Sr2Mg2Sb3 (C2/m, No. 12) / hybrid DFT (HSE06) / computed smallest direct band-gap energy Eg,dir: 0.88 eV
BaIrP (P213) / DFT (r2SCAN) / computed band gap including spin-orbit coupling: 0.00 eV
V2RhPd5 (Pbam, No. 55) / DFT (r2SCAN) / computed Eg: 0.00 eV
rocksaline MgMoN2, +2.4% isotropic strain within the (11-20) plane / WC / computed Eg: 0.81 eV
Ni3IrCo4 (C222) / HISS (remark: doubtful: the cell isn't fully relaxed) / magnetic moment per atom: 1.49 Bohr magnetons per atom
LaZn4Ge3 (P4/mmm, No. 123) / DFT (r2SCAN) / width of the hyperbolic region: 0.00 eV / average interband dielectric loss factor ε″ over the 800–2500 nm band: 43
BaMn6O12 (C2/m) / r2SCAN+U / elastic stiffness constant C44: 58.0 GPa / elastic stiffness constant C55: 24.2 GPa / elastic stiffness constant C66: 55.0 GPa / elastic stiffness constant C15: 36.5 GPa / elastic stiffness constant C25: 10.6 GPa / elastic stiffness constant C35: -6.9 GPa
MgS0.5Se0.5/MgSe on InP(001) / HSE06 with spin–orbit coupling / band offset CBM(MgSe) − CBM(MgS0.5Se0.5): -0.065 eV / band offset VBM(MgS0.5Se0.5) − VBM(MgSe): -0.200 eV / computed bandgap of MgS0.5Se0.5: 3.788 eV / computed bandgap of MgSe: 3.524 eV
LiAuGa2S4 (I-4, No. 82) / DFT (r2SCAN) / E above hull: 46 meV/atom / atomisation energy per atom: 3.64 eV atom⁻¹ / calculated density: 4.77 g/cm³ / DFT+SOC formation energy: -0.822 eV atom⁻¹
Ni2Ta4S11O (Cm) / DFT (r2SCAN) (remark: doubtful: the cell and its end members may not have kept one structure) / energy relative to the composition-weighted average of NiTa2O6 and NiTa2S6 in their P42/mnm forms: 33.92 meV/atom
Sr2NiPd3Ga4 (P-4m2, No. 115) / DFT (r2SCAN) / electronic density of states at the Fermi level N(EF): 0.50 per eV per atom
Pb3CdSe4 (I4/mmm), I4/mmm order / TASK / computed Eg: 0.28 eV
Fe4Zn5 (I4/mmm) / DFT (r2SCAN) / magnetic moment per atom: 1.17 Bohr magnetons per atom
In5P2AsSb2 (I-4m2, No. 119) / PET-OMAD-S+D3(BJ) (machine-learned potential) / E_f: -0.05 eV atom⁻¹
K3CrNp3S8 (R-3m) / r2SCAN+rVV10 / average atomic basin volume of potassium from Bader analysis: 21.3 Å³ / average atomic basin volume of chromium from Bader analysis: 10.8 Å³ / average atomic basin volume of neptunium from Bader analysis: 20.2 Å³ / average atomic basin volume of sulfur from Bader analysis: 31.5 Å³
Rb2Ba3Cu2Sb2S10 (C2/m, No. 12), temp. 300 K / r2SCAN+rVV10 / lattice thermal conductivity (kL): 0.59 W/(m K) / κL (isotopically pure): 0.60 W/(m K) / lattice thermal conductivity including grain-boundary scattering (100 nm grains): 0.52 W/(m K) / thermal diffusivity due to phonons: 0.39 mm²/s / CV: 1.52 MJ/(m³ K) / Cv-weighted anharmonic phonon linewidth as % of frequency: 6.9
Ca3Ni4Sn4 (I-43m) / DFT (r2SCAN) / E_f: -0.46 eV atom⁻¹
FrTl2F7 (Cmmm, No. 65), neutral H interstitial defect, 30-atom supercell / DFT-LDA (remark: doubtful: differences from other cells or methods may come from unequal k-meshes, smearings or other settings) / largest on-site spin moment: 0.326 μ_B
beta-MnO2 / DFT (r2SCAN) / volume per atom: 9.2 Å^3/atom [lab value: volume = 9.26 Å³/atom (diffraction)]
Li2PbO3 (C2/c, No. 15) / DFT (r2SCAN) / occupation n_6s per Pb atom: 0.9 / normalized first moment of the occupied Pb 6s projected density of states about the VBM: -6.60 eV / occupation n_6p per Pb atom: 0.9 / normalized first moment of the occupied Pb 6p projected density of states about the VBM: -3.07 eV / occupation n_2p per O atom: 5.1 / normalized first moment of the occupied O 2p projected density of states about the VBM: -1.52 eV
Ca3ScHf2P6 (C2/m) / DFT (r2SCAN) / volume per atom: 21.1 Å^3/atom
AgGaSiSe4 (I-4, No. 82), temp. 300 K / r2SCAN+rVV10 / κ_lat (a axis): 2.0 W/(m K) / b-axis lattice thermal conductivity: 2.0 W/(m K) / κL along c: 2.2 W/(m K)
R-3m NaRhO2(10-14) on top of Pnma Mg2SiO4(100) / r2SCAN+rVV10 with HSE06 band edges / band offset VBM(NaRhO2) − VBM(Mg2SiO4): 2.36 eV / band offset CBM(NaRhO2) − CBM(Mg2SiO4): -1.18 eV
Sr3GeP4 (Pnma) / r2SCAN+rVV10 shifted to the HSE06 gap / computed optical absorption onset relative to Eg: 0.04 eV / photon energy at which the direct absorption coefficient reaches 10 μm⁻¹: 1.63 eV / direct absorption coefficient at 589 nm: 21 per μm / ideal PCE at 0.5 μm absorber thickness (direct transitions only): 32.5 %